| compound | space group | system | functional | remark | result | measured |
|---|---|---|---|---|---|---|
| FeYSr3N4 | P21/m, no. 11 | - | DFT (r2SCAN) | - | max. atomic moment 2.18 μB; magnetization 0.00 T; energy of the lowest non-ferromagnetic order relative to the ferromagnetic state -15 meV per magnetic atom | - |
| Zn2Sr2O2SeTe | P3m1, no. 156 | - | DFT (r2SCAN) | - | ρ 5.129 g/cm^3; mean distance to the closest neighbouring atom 2.203 Å; lattice parameter along the a axis 4.107 Å; lattice parameter c 12.07 Å; average of the 3 shortest interatomic distances from the Sr site 2.452 Å | - |
| FeTeS | Pmn21 | - | DFT (r2SCAN) | - | me* along a 0.58 m₀; effective mass of electrons along the crystallographic c axis 0.70 m₀; electron effective mass along [010] 1.7 m₀ | - |
| P42/mnm MgF2(101) on I4/mmm Bi2O2Se(112), fit 2 | - | - | r2SCAN+rVV10 | - | work of separation 0.286 J m⁻²; shortest interatomic distance across the interface 2.72 Å; potential step due to the interface dipole 0.238 eV | - |
| Ga2ZnAuLa | I-4m2, no. 119 | - | DFT (r2SCAN) | - | volume per atom 20 Å^3/atom | - |
| Sn4Co4La3 | C2/m, no. 12 | - | DFT (r2SCAN) | - | average Bader volume of La 24.0 Å3; average Bader volume of Co 18.7 Å3; average Bader volume of Sn 28.8 Å3 | - |
| UMg2K3Se6 | C2/m, no. 12 | - | hybrid DFT (HSE06) | - | calculated band-gap energy 2.2 eV | - |
| Ag6TeO6 | R-3 | - | DFT (r2SCAN) | - | shear modulus G 16.3 GPa; elastic modulus 45.3 GPa; ν 0.39; ρ 7.78 g/cm^3; incompressibility K 67.1 GPa; universal anisotropy index A^U 4.9 | - |
| In5Ba2P5 | Pnma, no. 62 | S_P, Wyckoff site 4c, atomic coordinates 0.38, 0.25, 0.51 | hybrid DFT (HSE06) | - | E(0/+1) - E_VBM 0.84 eV; E_CBM - E(0/+1) 0.02 eV | - |
| SnIn9Mg2 | P4/mmm, no. 123 | - | DFT (r2SCAN) | - | imaginary part of the interband dielectric function at 0.5 eV 251; imaginary part of the interband dielectric function at 0.75 eV 130; imaginary part of the interband dielectric function at 1 eV 92; imaginary part of the interband dielectric function at 1.25 eV 55; imaginary part of the interband dielectric function at 1.5 eV 34; imaginary part of the interband dielectric function at 2 eV 14 | - |
| HgCu2O3 | Pmmn, no. 59 | - | hybrid DFT (HSE06) | - | calculated smallest direct gap 1.89 eV | - |
| inverse spinel CuFe2O4 | Imma | - | hybrid DFT (HSE06) | - | calculated band-gap energy 2.6 eV | - |
| MnLiNaI3Br | P1, no. 1 | - | r2SCAN+rVV10 | - | hole effective mass (harmonic mean over directions) 1.359 m₀; largest atomic spin magnetic moment 4.477 μB | - |
| BaO4 | P21/c, no. 14 | - | DFT (r2SCAN) | - | Vzz(Ba) 6.71 ×10²¹ V/m²; η of the EFG at Ba 0.72; Ba NQCC (absolute value) 38.3 MHz; highest Ba NQR frequency 20.7 MHz | - |
| amorphous HfO2 | - | Bi_Hf, average over sites | hybrid DFT (HSE06) | this method missed its lab check; a learned potential made the glass | vertical (Franck–Condon) -1 → 0 transition level above the VBM 0.56 eV; vertical CTL (-1 → 0) depth from the CBM 5.05 eV; vertical (Franck–Condon) -2 → -1 transition level above the VBM 3.10 eV; vertical CTL (-2 → -1) depth from the CBM 2.51 eV | - |
| PdRh5Ti3 | P63/mcm, no. 193 | - | DFT (r2SCAN) | - | titanium 3d density of states at the Fermi energy per eV per titanium atom 0.62; rhodium 4d density of states at the Fermi energy per eV per rhodium atom 0.53; palladium 4d density of states at the Fermi energy per eV per palladium atom 0.22 | - |
| MgSO4·H2O | C2/c, no. 15 | Cl_O, at (0, 0.88, 0.25), Wyckoff 4e, for the growth condition that minimizes the defect's E_f | r2SCAN with HSE06 band edges | - | formation energy ΔEf with the Fermi level at the center of the bandgap 2.89 eV | - |
| amorphous La2O3 | - | Co_i | hybrid DFT (HSE06) | this method missed its lab check; a learned potential made the glass; only 2 of 5 sites gave a value | spread (1σ) across sites of the vertical defect level above Ev for charge +2 to +1 0.14 eV | - |
| CuSr2LiN2 | P42/mnm, no. 136 | - | DFT (r2SCAN) | - | Sr NQCC (absolute value) 64.7 MHz; highest Sr NQR frequency 10.8 MHz; Vzz(Cu) -11.8 ×10²¹ V/m²; η of the EFG at Cu 0.01; Cu NQCC (absolute value) 62.8 MHz; highest Cu NQR frequency 31.4 MHz | - |
| marcasite-type OsP2 | - | - | DFT (r2SCAN) | - | E above hull 0.0 meV atom⁻¹; atomization energy per atom 5.57 eV per atom; ρ 9.44 g/cm^3; formation energy with SOC -0.591 eV per atom | density 9.47 g/cm³ (orthorhombic), formation enthalpy -31.5 kcal/mol (298 K) |
| K2InSb | Pbcm | - | r2SCAN+rVV10 | - | Sb NQCC (absolute value) 256 MHz; highest Sb NQR frequency 75.1 MHz | - |
| RhGaO3 | R-3, no. 148 | for T = 600 K | DFT (r2SCAN) | - | lattice thermal conductivity along the a axis 8.9 W/m·K; b-axis lattice thermal conductivity 8.9 W/m·K; c-axis phonon thermal conductivity kph 7.7 W/m·K | - |
| wurtzite GaN | P63mc | - | DFT-PBEsol | - | volume per atom 11 Å^3/atom | volume 11.52 Å³/atom (diffraction) |
| Ta2MgSr3O9(01-12) surface | P-3m1, no. 164 | a half layer of O termination above SrTaO, from the bulk band edges | hybrid DFT (HSE06) | - | surface electron affinity χ 1.8 eV | - |
| GaBe2Ge2N5 | Cmc21, no. 36 | - | DFT (r2SCAN) | - | shear modulus G 143 GPa; elastic modulus 348 GPa | - |
| HfY2As3 | P-3m1, no. 164 | - | PET-OMAD-S (machine-learned potential) | - | lowest Γ-point phonon frequency excluding acoustic modes (imaginary reported as negative) 93.20 1/cm | - |
| amorphous aluminum scandium silicon oxide (Sc/(Al+Sc+Si) = 0.35, Si/(Al+Sc+Si) = 0.1) | - | - | r2SCAN+rVV10 | a learned potential made the glass | constant-volume specific heat (harmonic approximation, 500 K) 0.925 J g⁻¹ K⁻¹; constant-volume specific heat (harmonic approximation, 600 K) 0.969 J g⁻¹ K⁻¹ | - |
| VTiC2 | R-3m, no. 166 | - | hybrid DFT (HSE06) | - | lowest Γ-point phonon frequency excluding acoustic modes (imaginary reported as negative) 228.9 1/cm | - |
| Y3Fe2Co6Ni | R-3m | - | DFT (r2SCAN) | - | shear modulus G 42.6 GPa; elastic modulus 115 GPa; ν 0.34; ρ 7.37 g/cm^3; incompressibility K 122 GPa; universal anisotropy index A^U 1.2 | - |
| Sn2Ir | Fm-3m, no. 225 | - | rSCAN | - | formation energy -0.3 eV per atom | - |
| amorphous B0.368C0.632:H (32 at.% H, mass density 2.374 g cm⁻³) | - | - | r2SCAN+rVV10 | a learned potential made the glass; the glass is under strong stress | constant-volume specific heat (harmonic approximation, 500 K) 1.67 J g⁻¹ K⁻¹; constant-volume specific heat (harmonic approximation, 600 K) 1.91 J g⁻¹ K⁻¹ | - |
| Ru2NbHf3 | P4/mmm, no. 123 | - | DFT (r2SCAN) | - | calculated band-gap energy 0.0 eV | - |